Values from experiment

- Ti3Sn (D0_19, Ni3Sn type, P63/mmc, 8 atoms per cell): volume of the unit cell (experimental) 144.4 Å³, or 18.05 Å³ per atom
- C8H8Br2O (P21, 38 atoms per cell, 298 K, diffraction): volume of the unit cell (experimental) 457 Å³, or 12.03 Å³ per atom
- Nd2CuO4 (tetragonal, I4/mmm, Z = 2, ceramic, 298 K, powder X-ray diffraction): volume of the unit cell (experimental) 189 Å³, or 13.50 Å³ per atom
- CoP2H8O10 (P21/c, Z = 2, diffraction): volume of the unit cell (experimental) 381.7 Å³, or 9.09 Å³ per atom
- Mg2Pb (anti-fluorite, Fm-3m, Z = 4, 298 K): volume of the unit cell (experimental) 316.5 Å³, or 26.38 Å³ per atom
- UReC2 (Pnma, Z = 4): volume of the unit cell (experimental) 192.3 Å³, or 12.02 Å³ per atom
- HfC (NaCl type, Fm-3m, Z = 4): volume of the unit cell (experimental) 100.2 Å³, or 12.52 Å³ per atom
- ZrCo2 (Fd-3m, Z = 8): volume of the unit cell (experimental) 335.7 Å³, or 13.99 Å³ per atom
- GdAu (Pm-3m, 2 atoms per cell, diffraction): volume of the unit cell (experimental) 46.38 Å³, or 23.19 Å³ per atom
- Ag2O (cuprite type, Pn-3m, 6 atoms per cell): volume of the unit cell (experimental) 106.1 Å³, or 17.68 Å³ per atom
- AgI (miersite, zincblende, F-43m, 8 atoms per cell): volume of the unit cell (experimental) 275.1 Å³, or 34.39 Å³ per atom
- BaMnPF (P4/nmm, Z = 2, 293 K, diffraction): volume of the unit cell (experimental) 166 Å³, or 20.75 Å³ per atom
- C4H10O3S (P21/c, 72 atoms per cell, 150 K, diffraction): volume of the unit cell (experimental) 633.9 Å³, or 8.80 Å³ per atom
- Ga2Ho (AlB2 type, P6/mmm, 3 atoms per cell): volume of the unit cell (experimental) 61.74 Å³, or 20.58 Å³ per atom
- ThSi2 (I41/amd, 12 atoms per cell, diffraction): volume of the unit cell (experimental) 244.2 Å³, or 20.35 Å³ per atom
- MgAgAs (F-43m, Z = 4, diffraction): volume of the unit cell (experimental) 243 Å³, or 20.25 Å³ per atom
- GdSF (PbFCl type, P4/nmm, 6 atoms per cell, X-ray powder diffraction): volume of the unit cell (experimental) 100.5 Å³, or 16.75 Å³ per atom
- PdSe (B34, P42/m, Z = 8): volume of the unit cell (experimental) 313 Å³, or 19.56 Å³ per atom
- Ni21Sn2P6 (C6Cr23 type, Fm-3m, 116 atoms per cell): volume of the unit cell (experimental) 1372 Å³, or 11.83 Å³ per atom
- LuB2 (hexagonal, P6/mmm, Z = 1): volume of the unit cell (experimental) 33.8 Å³, or 11.27 Å³ per atom
- SnBi2Te4 (R-3m, hexagonal axes, 21 atoms per cell, 300 K, powder XRD): volume of the unit cell (experimental) 697.2 Å³, or 33.20 Å³ per atom
- Cu2ZnSnSe4 (tetragonal, I-4, 16 atoms per cell, single crystal, grown by chemical transport): volume of the unit cell (experimental) 368.1 Å³, or 23.01 Å³ per atom
- USnRh (Fe2P type, P-62m, Z = 3, X-ray diffraction): volume of the unit cell (experimental) 187.6 Å³, or 20.84 Å³ per atom
- TbCo9Si4 (I4/mcm, 56 atoms per cell, diffraction): volume of the unit cell (experimental) 695.9 Å³, or 12.43 Å³ per atom